{"compound": "Rb2KH3", "space_group": "Immm", "method": "r²SCAN+rVV10", "mean atomic volume [Å³/atom]": 24.9}
{"compound": "BaHNSr", "space_group": "R3m", "method": "TPSS", "mean atomic volume [Å³/atom]": 21.8}
{"compound": "CuGeZr", "space_group": "Pnma", "method": "r2SCAN", "mean atomic volume [Å³/atom]": 16.1}
{"compound": "GaSbSc2", "space_group": "Cmcm", "method": "PBEsol", "mean atomic volume [Å³/atom]": 22.0}
{"compound": "AsClO2Pb", "space_group": "P2_12_12_1", "method": "r2SCAN", "mean atomic volume [Å³/atom]": 20.0, "experiment": "volume 19.56 Å³/atom (diffraction)"}
{"compound": "Ni2O7V2", "space_group": "P-3", "method": "r²SCAN+rVV10", "mean atomic volume [Å³/atom]": 10.7, "experiment": "Ni2O7V2 (P21/c): volume 11.33 Å³/atom (diffraction)"}
{"compound": "CdHg3O4", "space_group": "Pm", "method": "r²SCAN+D3(BJ)", "mean atomic volume [Å³/atom]": 15.3}
{"compound": "PdNb2Se6", "space_group": "C2/m", "system": "-1.5% biaxial strain in the (100) plane", "method": "r²SCAN+D3(BJ)", "mean atomic volume [Å³/atom]": 21.6}
{"compound": "In3Pd2PtTa3", "space_group": "P-62m", "method": "PBEsol", "mean atomic volume [Å³/atom]": 17.3}
{"compound": "GaInSSe", "space_group": "Cm", "system": "under biaxial strain of -2.25% in the (001) plane", "method": "rev-vdW-DF2", "mean atomic volume [Å³/atom]": 23.9}
{"compound": "Cd5S4Te2Zn", "space_group": "P1", "method": "PBEsol", "mean atomic volume [Å³/atom]": 26.4}
{"compound": "hexagonal PtSn", "system": "under biaxial strain of +0.75% in the (11-20) plane", "method": "PET-OMat-S (machine-learned potential)", "mean atomic volume [Å³/atom]": 20.9, "experiment": "unstrained PtSn (P63/mmc): volume 19.91 Å³/atom (diffraction)"}
{"compound": "F4LiU", "space_group": "C2/c", "method": "r²SCAN+U", "mean atomic volume [Å³/atom]": 13.7}
{"compound": "CaInMg", "space_group": "Pnma", "method": "r2SCAN", "mean atomic volume [Å³/atom]": 27.5}
{"compound": "AlO3Ti", "space_group": "Pnma", "method": "SevenNet-0 (machine-learned potential)", "mean atomic volume [Å³/atom]": 9.2}
{"compound": "In4La", "space_group": "Imma", "method": "r2SCAN", "mean atomic volume [Å³/atom]": 26.7}